Computed values

Q: What does r2SCAN+rVV10 give for C14H18Br2I2N2 (space group P-1)?
A: The computed band gap is 2.71 eV.

Task: estimate the r2SCAN result for Sc3RhGa5 (space group Amm2).
Answer: free-carrier plasma energy without interband screening 2.67 eV, lowest bare plasma energy over all polarisations 1.98 eV, lowest-energy plasmon 14.78 eV, total solar absorptance of an opaque surface 45 %, daylight transmission at 10 nm thickness 20 % and spectral width of the hyperbolic regime 0.00 eV

Task: estimate the HSE06 result for NaScW2O8 (space group I-4).
Answer: computed band gap 4.92 eV

Q: What does LDA give for GeSi7C8 (space group F-43m)?
A: The mean atomic volume is 10.4 Å³/atom.

Q: What does r2SCAN+rVV10 shifted to the HSE06 gap give for C10H12O2 (space group P-1)?
A: The refractive index (589 nm, 43° from c) is 1.56, the index of refraction at 589 nm along a principal axis tilted 41° from a is 1.64 and the refractive index for 589 nm light polarised at an angle of 12° to the b-axis is 1.73.

Task: estimate the r2SCAN result for PbTi(PO4)2 (space group C2/c) (remark: has imaginary modes; without LO-TO splitting).
Answer: highest phonon wavenumber at q = 0 (without LO–TO splitting) 1164 1/cm

Q: What does a dielectric-dependent hybrid+SOC give for PbZr0.75Ti0.25O3/SrZr0.25Hf0.75O3 on SrZr0.25Hf0.75O3(001)?
A: The ΔE_v (first layer relative to the second layer) is 1.274 eV, the computed energy gap of the first layer is 3.226 eV and the computed energy gap of the second layer is 6.275 eV.

Task: estimate the r2SCAN, for one domain at 0 K result for tetragonal perovskite TiSnO3 (space group P4mm).
Answer: magnitude of the longitudinal piezoelectric coefficient d_33 along c 32.2 pC/N

Q: What does r2SCAN give for Au3Sb (space group Pmmn)?
A: The ρ × λ (worst axis) is 14.5 ×10⁻¹⁶ Ω m².

Q: What does r2SCAN give for La2IrCuSn4 (space group Amm2)?
A: The average La Bader charge is 1.52 e, the average Ir Bader charge is -1.52 e, the average Cu Bader charge is -0.51 e and the average Sn Bader charge is -0.25 e.

Task: estimate the r2SCAN+rVV10 result for Ba2YPuS6 (space group P2_1/c).
Answer: E above hull 75 meV atom⁻¹, E_coh 5.22 eV per atom, density ρ 4.91 g/cc and E_form (SOC) -2.146 eV per atom

Task: estimate the r2SCAN result for LiTlIrF6 (space group C2/c).
Answer: net magnetic moment μ 0.00 μ_B/atom

Task: estimate the r2SCAN result for Ca2Pt7AlSi3 (space group I-4m2).
Answer: V_zz at the Ca nucleus -0.74 ×10²¹ V/m², Ca-site field-gradient asymmetry parameter 0.99, magnitude of C_Q(Ca) 0.729 MHz, maximum calcium nuclear quadrupole resonance (NQR) frequency 0.140 MHz, V_zz at the Al nucleus 0.16 ×10²¹ V/m² and Al-site field-gradient asymmetry parameter 0.00

Task: estimate the r2SCAN+rVV10 result for ZnO–HfO2–SnO2–In2O3 glass (57 mol% ZnO, 18.3 mol% HfO2, 17.2 mol% SnO2, 7.5 mol% In2O3) (remark: a learned potential made the glass).
Answer: density ρ 6.96 g/cc

Q: What does r2SCAN+rVV10 give for trigonal hafnium molybdate (space group P-31c)?
A: The hole effective mass in the ab plane is 5.5 m₀ and the effective hole mass along the crystallographic c axis is 16 m₀.

Task: estimate the r2SCAN result for Zr5MoRu4 (space group P4/mmm).
Answer: nearest-neighbour Zr–Ru distance 2.80 Å and nearest-neighbour Zr–Mo distance 2.86 Å

Task: estimate the r2SCAN+SOC result for electrons in YAl7N8 (space group Cm).
Answer: Seebeck coefficient S at T = 900 K and doping concentration 1e+18 cm⁻³ -483 μV K⁻¹, Seebeck coefficient S at T = 900 K and doping concentration 1e+19 cm⁻³ -288 μV K⁻¹ and Seebeck coefficient S at T = 900 K and doping concentration 1e+20 cm⁻³ -117 μV K⁻¹

Task: estimate the r2SCAN+rVV10 with HSE06 band edges result for a phosphorus monovacancy (V_P) in chalcopyrite cadmium tin phosphide (space group I-42d) (in the growth regime where the defect forms most readily).
Answer: E_form at the VBM (q = +1) 0.90 eV, E_form at the VBM (q = 0) 1.42 eV and E_form at the VBM (q = -1) 2.23 eV

Task: estimate the r2SCAN+U shifted to the HSE06 gap result for BiNiO3 (space group P21/m).
Answer: refractive index in the long-wavelength limit 2.89, optical dielectric constant 8.36, refractive index n (λ = 589 nm) 2.44, birefringence Δn at long wavelengths 0.165, birefringence Δn at 589 nm 0.341 and direct absorption edge (α = 1 μm⁻¹) 1.51 eV

Q: What does r2SCAN give for lanthanum fluoride selenide (LaSeF) (space group P6_3/mmc) (at T = 600 K)?
A: The frequency ω at which the normalized cumulative κ_L of 100 nm grains reaches 50% is 79 1/cm and the frequency ω at which the normalized cumulative κ_L of 100 nm grains reaches 90% is 136 1/cm.

Experiment gives TiPO4 (Cmcm) a volume of 11.09 Å³/atom (diffraction).
Task: estimate the r2SCAN+U result for titanium(III) phosphate (TiPO4) (space group Pnma).
Answer: mean atomic volume 12.0 Å³/atom

Task: estimate the r2SCAN result for Sc4TiCo5 (space group P4/mmm).
Answer: computed band gap 0.00 eV

Q: What does MS2 give for strontium digermanide (SrGe2) (space group P-3m1)?
A: The E_form is -0.49 eV per atom.

Task: estimate the HSE06 result for parsonsite (Pb2UO2(PO4)2).
Answer: computed smallest valence-to-conduction band separation at the same k-point 3.60 eV, bandgap calculated with spin–orbit coupling (SOC) 3.44 eV and computed minimum direct band gap with spin-orbit coupling 3.44 eV

Q: What does r2SCAN give for Sr2AgZnF8 (space group P-1)?
A: The net magnetic moment μ is 0.08 μ_B/atom.

Q: What does HSE06+SOC give for electrons in Mg2Ge3O8 (space group C2/m)?
A: The largest ratio of power factor to scattering time at 300 K is 2.5 ×10¹⁰ W/(m K² s), the largest ratio of power factor to scattering time at 600 K is 6.9 ×10¹⁰ W/(m K² s) and the largest ratio of power factor to scattering time at 900 K is 12 ×10¹⁰ W/(m K² s).

Q: What does r2SCAN give for ScZn2 (space group P63/mmc)?
A: The bulk elastic modulus is 92 GPa.

Q: What does r2SCAN+rVV10 give for C8H7NO3 (space group Pc)?
A: The m*_DOS (electrons) is 4.9 m₀, the effective density of states in the conduction band at 300 K is 2.7e+20 cm^-3, the E_CB2 − E_CB1 is 0.00 eV, the effective mass of a hole (m*_h) is 8.5 m₀, the DOS effective mass m*_DOS (holes) is 14 m₀ and the effective valence band density of states (300 K) is 1.4e+21 cm^-3.

Task: estimate the r2SCAN result for Bi3Mg2Nb3O14 (space group R-3m).
Answer: shear modulus 82.5 GPa, modulus of elasticity 211 GPa, Poisson's ratio ν 0.28, density ρ 6.94 g/cc, inverse volume compressibility 159 GPa and universal anisotropic index 0.04

Task: estimate the r2SCAN result for Sc4CuZn (space group P4/mmm).
Answer: magnitude of C_Q(Zn) 4.13 MHz and maximum zinc nuclear quadrupole resonance (NQR) frequency 1.24 MHz

Q: What does HSE06+SOC give for In0.375Al0.625As0.625P0.375/In0.3125Al0.1875Ga0.5P on GaAs(001)?
A: The ΔE_v (first layer relative to the second layer) is 0.136 eV, the computed energy gap of the first layer is 1.883 eV and the computed energy gap of the second layer is 2.084 eV.

Q: What does r2SCAN give for Nb3V2Mo3 (space group Immm)?
A: The nearest-neighbour V–Mo distance is 2.56 Å, the nearest-neighbour Nb–V distance is 2.72 Å and the nearest-neighbour Nb–Mo distance is 2.77 Å.